{"formula": "Mg-V-Al compound Mg3V2Al18", "sg": "Fd-3m, no. 227", "xc": "DFT (r2SCAN)", "remark": "metallic, and in good metals electrons carry most of the heat", "ratio of bulk modulus to shear modulus": 1.50, "longitudinal wave speed c_L [km/s]": 7.83, "transverse sound velocity [km/s]": 4.65, "Debye velocity [km/s]": 5.15, "θ_D [K]": 602, "minimum lattice thermal conductivity κ_min [W m⁻¹ K⁻¹]": 1.5}
{"formula": "Cs2Pd2USe4", "sg": "C2/m", "xc": "r2SCAN+rVV10", "total magnetic moment per atom [μB/atom]": 0.16}
{"formula": "Ru-Sn-Pb compound Ru2Sn3Pb", "sg": "Fmm2, no. 42", "xc": "BLYP", "E_form [eV/atom]": 0.18}
{"formula": "Cu2O (110) deposited on Sc2Te3 (001)", "xc": "r2SCAN+rVV10", "closest atomic contact across the interface [Å]": 2.00}
{"formula": "potassium sodium manganese fluoride K2NaMnF6", "sg": "I4/mmm, no. 139", "xc": "derived from the RPA on the spins' coupling (on r2SCAN+U's orbitals)", "RPA stabilization energy of the lowest antiferro- or ferrimagnetic order over FM [meV per magnetic atom]": 1.7}
{"formula": "Ca4BiSbS", "sg": "I4mm", "xc": "r2SCAN+rVV10", "V_zz at the Bi nucleus [×10²¹ V/m²]": -25.8, "quadrupole asymmetry parameter for bismuth": 0.00, "Bi quadrupolar coupling magnitude [MHz]": 263, "highest nuclear quadrupole resonance frequency of bismuth [MHz]": 43.9, "V_zz at the Sb nucleus [×10²¹ V/m²]": -12.2, "quadrupole asymmetry parameter for antimony": 0.00}
{"formula": "TiC (100) deposited on TaC (100)", "xc": "r2SCAN+rVV10", "work of interfacial separation [J m⁻²]": 4.51, "closest atomic contact across the interface [Å]": 2.15, "contact potential V_c [eV]": 0.97}
{"formula": "orthorhombic perovskite potassium niobate", "case": "biaxially strained by +1.6% in the (010) plane", "xc": "r2SCAN+D3(BJ)-ATM", "volume per atom [A^3/atom]": 13.2, "experiment": "unstrained KNbO3 (Amm2): volume 12.94 Å³/atom (diffraction)"}
{"formula": "ZrVO2Cl2", "sg": "Pmm2", "xc": "r2SCAN+U+rVV10", "average electron effective mass [m_e]": 5.40}
{"formula": "Nb2RuPt6", "sg": "C2/m", "xc": "DFT (r2SCAN)", "ω_p [eV]": 3.62, "√⟨v_F²⟩ [×10⁵ m/s]": 3.75, "electrical resistivity times electron MFP [×10⁻¹⁶ Ω m²]": 15.1, "minimum plasma frequency [eV]": 3.43, "largest principal plasma frequency [eV]": 3.79, "resistivity scaling figure of merit ρλ for the best axis [×10⁻¹⁶ Ω m²]": 14.1}
{"formula": "Hf-Fe-Sn compound Hf2Fe3Sn", "sg": "P6_3/mmc, no. 194", "xc": "DFT (r2SCAN)", "largest local spin moment inside an integration sphere [μB]": 2.42, "energy difference E_non-AM − E_AM between the most stable non-altermagnetic and altermagnetic orders [meV per magnetic atom]": -304}
{"formula": "Sr-Rh-Cd compound SrRhCd2", "sg": "Cmcm, no. 63", "xc": "DFT (r2SCAN)", "density ρ [g/cc]": 7.27, "energy above the lowest-energy combination of other phases [meV atom⁻¹]": 23, "E_coh per atom [eV/atom]": 2.70, "total density of states (TDOS) at E_F [per eV per atom]": 0.47}
{"formula": "TaNb3C4", "sg": "Pm-3m", "xc": "SevenNet-0 (machine-learned potential)", "bulk modulus B [GPa]": 303}
{"formula": "magnesium platinum silicide MgPt3Si2", "sg": "C2/m, no. 12", "xc": "DFT (r2SCAN)", "closest Pt–Si contact distance [Å]": 2.30, "closest Mg–Pt contact distance [Å]": 2.87}
{"formula": "RhS2", "sg": "Pa-3", "xc": "DFT (r2SCAN)", "total magnetic moment per atom [μB/atom]": 0.00}
{"formula": "silver copper gallium selenide AgCuGa2Se4", "sg": "I-4, no. 82", "case": "V(Cu)", "xc": "hybrid DFT (HSE06)", "(−/0) CTL above the VBM [eV]": 0.05, "(−/0) CTL below the CBM [eV]": 1.26}
{"formula": "C11H11Br2N2Sb", "sg": "P2_1/m, no. 11", "xc": "r2SCAN+rVV10", "VB1–VB2 splitting [eV]": 0.00}
{"formula": "tantalum niobium tungsten carbide Ta3Nb2WC6", "sg": "P3m1, no. 156", "xc": "DFT-PBEsol", "volume per atom [A^3/atom]": 10.9}
{"formula": "ZrTiS4", "sg": "C2/m", "xc": "r2SCAN+rVV10", "c_v at 298 K [J/(g K)]": 0.502}
{"formula": "Fe-W-Al compound Fe2WAl", "sg": "P4/mmm, no. 123", "xc": "r2SCAN + SOC", "orbital magnetic moment of iron with spins along c [μB]": 0.077, "iron orbital moment m_orb for S ∥ a [μB]": 0.083}
{"formula": "Nd4NI3Cl2", "sg": "C2/m, no. 12", "xc": "hybrid DFT (HSE06)", "remark": "4f levels left out", "calculated VBM–CBM gap [eV]": 0.00}
{"formula": "magnesium rhodium germanide MgRhGe", "sg": "I4/mmm, no. 139", "xc": "DFT (r2SCAN)", "ω_p [eV]": 4.66, "√⟨v_F²⟩ [×10⁵ m/s]": 8.18, "electrical resistivity times electron MFP [×10⁻¹⁶ Ω m²]": 19.1, "minimum plasma frequency [eV]": 3.96, "largest principal plasma frequency [eV]": 4.98, "resistivity scaling figure of merit ρλ for the best axis [×10⁻¹⁶ Ω m²]": 17.5}
{"formula": "ordered Cd0.5Zn0.5Se0.5S0.5", "sg": "P3m1, no. 156", "case": "temperature: 300 K", "xc": "DFT (r2SCAN)", "cutoff frequency for 50% of the phonon heat transport in 100 nm grains [cm^-1]": 46, "cutoff frequency for 90% of the phonon heat transport in 100 nm grains [cm^-1]": 103}
{"formula": "Mg-Rh-Au compound Mg8Rh2Au", "sg": "C2/m, no. 12", "xc": "DFT (r2SCAN)", "volume per atom [A^3/atom]": 18.0}